First-principles data

PET-OMAD-S (machine-learned potential) predicts that Heusler SnNi2Mg has a frequency of the lowest Γ-point optical mode (negative values denote imaginary frequencies) of 120.1 cm⁻¹, an α_V/3 (300 K) of 16.27 ×10⁻⁶ K⁻¹, a Grüneisen parameter at 300 K of 2.140, a constant-pressure heat capacity (Cp) at 300 K of 96.52 J/(mol K) and a S(298.15 K) of 134.36 J/(mol K).

a learned potential, quasi-harmonic to first order, at constant pressure, on a structure that the potential relaxed and DFT didn't predicts that Ni4BeB4 (C2/c) has a heat capacity at constant pressure at 300 K by a learned potential of 169.2 J/(mol K).

PET-MAD, harmonic (on a structure that the potential relaxed and DFT didn't) gives Pd2SrAs2 (P4/mmm, tetragonal) an upper edge divided by lower edge of the lowest-frequency gap in the phonon spectrum computed with a machine-learning force field (1 without a gap) of 1, a zero-point vibrational energy (ZPVE) from a machine-learning interatomic potential of 21.8 meV/atom, a harmonic lattice entropy at 298 K from ML force field phonons of 211.0 J/(mol K) and a harmonic phonon heat capacity at 298 K calculated with a machine-learned potential of 121.0 J/(mol K). In the lab, Pd2SrAs2 (I4/mmm) shows a heat capacity of 124 J/(mol K) (300 K, relaxation calorimetry).

a learned potential, harmonic, on a structure that the potential relaxed and DFT didn't gives MgB2N2 (R-3m, rhombohedral) an upper edge divided by lower edge of the lowest-frequency gap in the phonon spectrum computed with a machine-learning force field (1 without a gap) of 1.07, a zero-point vibrational energy (ZPVE) from a machine-learning interatomic potential of 119.8 meV/atom and a harmonic lattice entropy at 298 K from ML force field phonons of 34.0 J/(mol K).

PET-OMAD, quasi-harmonic to first order, at constant pressure (on a structure that the potential relaxed and DFT didn't) gives Ni4ScH4 (I4/m, tetragonal) a heat capacity at constant pressure at 300 K by a learned potential of 156.6 J/(mol K).

PBEsol, quasi-harmonic to first order, at constant pressure, with the electrons' part, if any gives CuYSi (P6_3/mmc, hexagonal) an isobaric heat capacity C_p at 300 K (PBEsol) of 70.8 J/(mol K).

r²SCAN, harmonic gives Mg4P2Te (Fd-3m, cubic) a ratio of upper to lower edge energy of the lowest-energy phonon gap with the r2SCAN meta-GGA (taken as 1 if gapless) of 1.06, a vibrational zero-point energy at the r²SCAN level of 40.5 meV/atom and a lattice vibrational entropy (r2SCAN, T = 298 K) of 198.8 J/(mol K).

PET-MAD, anharmonic (SCPH), at 300 K, on a structure that the potential relaxed and DFT didn't predicts that Ga2SbP (I-42d, tetragonal) (temperature: 300) has a SCPH atomic volume at 300 K using a machine learning interatomic potential of 24.32 A^3/atom and a SCPH vibrational entropy S_vib at 300 K (MLIP) of 128.0 J/(mol K).